r2SCAN run on BaO8V2Zn2 [P-3, trigonal] finished: elastic constant C15 = -3.0 GPa
SCAN run on perovskite KZnF3 [Pm-3m] finished: G (polycrystalline average) = 41.7 GPa, effective isotropic Young modulus Y = 108 GPa, Poisson's ratio (polycrystalline average) = 0.298, c11 = 160 GPa, c12 = 53.9 GPa, c13 = 53.9 GPa; vs experimental value: shear modulus 39.2 GPa (cubic perovskite, 295 K, Hill average of measured single-crystal elastic constants, ultrasonic pulse), Poisson's ratio 0.289 (perovskite, 295 K, Hill average of measured single-crystal constants, ultrasonic pulse), C11 134.5 GPa, C12 52.7 GPa